DFT results

Crystal & Space group & Case & experimental value & Method & Volume [Å³ per atom] \\
\hline
C$_{4}$MoSi$_{2}$W & P3m1, no. 156 & - & - & WC & 12 \\
Ag$_{2}$GeHgTe$_{4}$ & I$\bar{4}$, no. 82 & - & - & r2SCAN+rVV10 & 32 \\
NY$_{2}$ & I4$_{1}$/amd, no. 141 & - & - & r2SCAN & 21 \\
Cl$_{6}$NpPbTl & P$\bar{3}$1c, no. 163 & - & - & r2SCAN+U & 35 \\
rock-salt MgSe & Fm-3m & - & - & PBEsol & 20 \\
CuAg3Si2Se6 & P1 & - & - & r2SCAN & 24 \\
ceria (CeO$_{2}$) & - & uniaxial strain ε = +1.6% along [110] & unstrained CeO2 (Fm-3m): volume = 13.18 Å³/atom (298 K, diffraction) & PBEsol & 13 \\
CaLa$_{17}$O$_{36}$Sc$_{6}$ & P1, no. 1 & - & - & r2SCAN & 16 \\
Ag2HfBr2Cl4 & C2/m & - & - & rVV10 & 27 \\
C$_{15}$H$_{17}$BrN$_{2}$O$_{4}$ & P2$_{1}$, no. 4 & - & - & r2SCAN+rVV10 & 10 \\
Bi$_{3}$CoZr$_{5}$ & P6$_{3}$/mcm, no. 193 & - & - & r2SCAN & 22 \\
SnTi$_{3}$ & Cmcm, no. 63 & - & - & PET-MAD-S 1.6 (machine-learned potential) & 18 \\
C$_{14}$H$_{6}$CaCuN$_{2}$O$_{8}$ & P2$_{1}$/c, no. 14 & - & - & r2SCAN+rVV10 & 10 \\
CsCrP2Se2S5 & C2 & - & - & r2SCAN+rVV10 & 26 \\
K3Pd2O4 & Cmcm & - & - & r2SCAN & 18 \\
Ge$_{2}$HfNbSc$_{2}$ & P$\bar{4}$m2, no. 115 & - & - & r2SCAN & 20 \\